tetragonal Be₂SiO₄ (beryllium silicate) in I4̄2d by DFT-r2SCAN => density ρ 3.22 g/cm^3, ΔE vs. competing phases 75 meV atom⁻¹, atomization energy per atom 6.31 eV atom⁻¹; vs lab value: Be2SiO4 (phenacite, R-3): density = 2.96 g/cm³ (298 K, X-ray diffraction)
trigonal Mg₂Al₂S₂Se₃ in P3̄m1 by PET-OMAD-S+D3(BJ) (machine-learned potential) (remark: without LO-TO splitting) => highest-frequency Γ mode without LO–TO splitting 571 cm⁻¹
rhombohedral CaAg₆F₈ in R3̄, free holes by r2SCAN+SOC (remark: The undoped crystal's own electrons and holes change the coefficient by 10 μV/K or more up to 10¹⁸ per cm³ at 600 K and up to 10¹⁹ at 900 K, and the second set's often at heavier doping and lower temperature too. Those values, of which some even have their sign reversed, hang on the gap, and on giving electrons and holes the same relaxation time. r2SCAN usually makes a gap too narrow. HSE06 gives these bands a gap of 2.36 eV; The holes are so heavy that they may hop rather than move in bands, which the calculation assumes) => thermopower at 900 K for a doping level of 1e+18 cm⁻³ -600 uV/K, thermopower at 900 K for a doping level of 1e+19 cm⁻³ 100 uV/K, thermopower at 900 K for a doping level of 1e+20 cm⁻³ 468 uV/K, thermopower at 900 K for a doping level of 1e+21 cm⁻³ 279 uV/K
orthorhombic Cs₂LiMnO₄ in Cmc2₁ by r2SCAN+U => average Bader volume per Cs atom 33.8 Å3, average Bader volume per Li atom 3.0 Å3, average Bader volume per Mn atom 7.8 Å3, average Bader volume per O atom 17.5 Å3
InGa5Te3Se3 in Cm by PET-OMAD-S+D3(BJ) (machine-learned potential) (remark: without LO-TO splitting) => highest-frequency Γ mode without LO–TO splitting 288 cm⁻¹
CaYIrO6 in P-31c by DFT-r2SCAN => avg. spin mag. moment per Ir (own + induced) 1.97 μ_B
monoclinic Ca₂Ti₂SnO₈ in C2/m by r2SCAN shifted to the HSE06 gap => real part of the refractive index at 589 nm with the electric field 4° off the a axis 1.93, principal refractive index at 589 nm (axis nearly normal to the ab plane) 2.05, nb(589 nm) 2.07
orthorhombic La₃Si₄ in Immm by DFT-r2SCAN => magnetization 0.042 T, electron spin polarisation at εF -23 %
SrAgTe2Se4 in I-42m by r2SCAN+rVV10 => per-atom electron population of the occupied Se(4p) states 4.7, occupied Se 4p band centre relative to EF -2.79 eV
rhombohedral CsAlSbH in R3m by PET-MAD-S 1.6 (machine-learned potential) (remark: without LO-TO splitting) => highest-frequency Γ mode without LO–TO splitting 1610 cm⁻¹
Ba2TiRuO6 in Cmmm, K substituting for Ba, 1 in 6 by DFT-HSE06 (remark: doubtful: the cells may be in different spin or electronic states, so their differences needn't come from the stated change) => average DOS within approximately ±0.4 eV of the Fermi level 0.053 states/eV per atom
AuCu3-type UPb₃ in Pm3̄m by CHGNet 0.3.0 (machine-learned potential) (remark: not the ground state) => average volume per atom 29.2 Å³ per atom; vs lab value: volume = 27.36 Å³/atom (diffraction)
(001) orthorhombic TaNb₅ surface in Cmmm, top layer TaNb₂, then 3 Nb by DFT-r2SCAN => workfunction 4.63 eV
cubic Ba₄YSn₃O₁₂ in Im3̄m by DFT-r2SCAN => unscreened Drude plasma energy 1.31 eV, first (lowest) plasmon energy 0.75 eV, width of the transparent region above the plasmon frequency 0.00 eV, solar absorptance of an opaque sample 90 %, visible light transmittance of a 10 nm film 97 %, mean interband ε″ (800–2500 nm) 0.74
orthorhombic CsOH (cesium hydroxide) in Pnma by DFT-r2SCAN => average Bader volume per Cs atom 34.4 Å3, average Bader volume per O atom 18.9 Å3, average Bader volume per H atom 2.3 Å3
orthorhombic SBr₄ (sulfur tetrabromide) in Ama2 by r2SCAN+rVV10 => Vzz(S) -15.3 ×10²¹ V/m², quadrupole asymmetry parameter for sulfur 0.06, S quadrupolar coupling constant CQ (absolute value) 25.7 MHz, highest-frequency S NQR line 12.9 MHz
tetragonal BaMgRuP in P4/nmm by r2SCAN+rVV10 => Vzz(Ba) -14.6 ×10²¹ V/m², quadrupole asymmetry parameter for barium 0.00, Ba quadrupolar coupling constant CQ (absolute value) 83.4 MHz, highest-frequency Ba NQR line 41.7 MHz, Vzz(Mg) 0.42 ×10²¹ V/m², quadrupole asymmetry parameter for magnesium 0.00
CsScMo2O8 in P-3m1, interstitial O by DD-RSH-CAM => (-1/-2) defect level above the top of the valence band 5.68 eV, (-1/-2) defect level below the bottom of the conduction band 1.94 eV
monoclinic Sm₂RuGe₂ in C2/m, 99Ru Mössbauer parameters by DFT-r2SCAN => Ru isomer shift δ (vs. Ru metal) -0.42 mm/s, e²qQ for Ru -0.33 mm/s
Gd6Mg23C in Fm-3m by DFT-r2SCAN => elastic stiffness constant C11 64.5 GPa, elastic stiffness constant C12 31.0 GPa, elastic stiffness constant C44 36.4 GPa
Cu15O12(AsO4)2 in P-1 by HSEsol => average volume per atom 10.5 Å³ per atom
orthorhombic Zr₅Ru in Cmmm by DFT-HSE06 => calculated bandgap energy 0.00 eV
tetragonal FeRh₈ in I4/mmm by DFT-r2SCAN => partial DOS of Fe 3d states at EF per eV and Fe atom 0.53, partial DOS of Rh 4d states at EF per eV and Rh atom 1.25
monoclinic ordered Mg₀.₈Zn₀.₂O in C2/m by G0W0 with spin-orbit coupling => calculated bandgap energy 6.52 eV
NbPtGe in Pnma, (010) surface, 3.9 Å film by v2-sregTM => workfunction 4.47 eV
monoclinic CaCoSi₂ in P2₁/m by DFT-r2SCAN => absorption cross section per unit volume of a small sphere in water from 400 to 700 nm 16 μm²/μm³, absorption cross section per unit volume of a small sphere in water from 700 to 1350 nm 5.6 μm²/μm³
rhombohedral Li₂Ni₃AsO₈ in R3̄, T = 300 K by r2SCAN+U => frequency at which the normalised accumulated lattice thermal conductivity reaches 50% 85 cm⁻¹, frequency at which the normalised accumulated lattice thermal conductivity reaches 90% 185 cm⁻¹
tetragonal Sc₃SiN in P4/mbm by DFT-r2SCAN => elastic stiffness constant C11 232 GPa, elastic stiffness constant C12 69.1 GPa, elastic stiffness constant C13 74.3 GPa, elastic stiffness constant C33 212 GPa, elastic stiffness constant C44 75.5 GPa, elastic stiffness constant C66 83.8 GPa
monoclinic Mg₆S₅Te in Cm by DFT-r2SCAN => hole effective mass (harmonic mean over directions) 0.561 m0
InAlAs2 in R3m, interstitial H by DD-RSH-CAM => (+1/-1) defect level above the top of the valence band 0.71 eV, (+1/-1) defect level below the bottom of the conduction band 0.82 eV
La2RhIrB2 in P21 by DFT-r2SCAN => net magnetic moment μ 0.00 μB/atom
tetragonal WCoPt₂ in I4/mmm by DFT-r2SCAN => plasma energy ħω_p 3.71 eV, Fermi-surface rms average of vF 3.03 ×10⁵ m/s, resistivity–mean free path product (ρλ) 12.3 ×10⁻¹⁶ Ω m², minimum plasma frequency 2.98 eV, plasma frequency along the direction where it is highest 4.02 eV, figure of merit ρλ along the optimal transport axis 10.6 ×10⁻¹⁶ Ω m²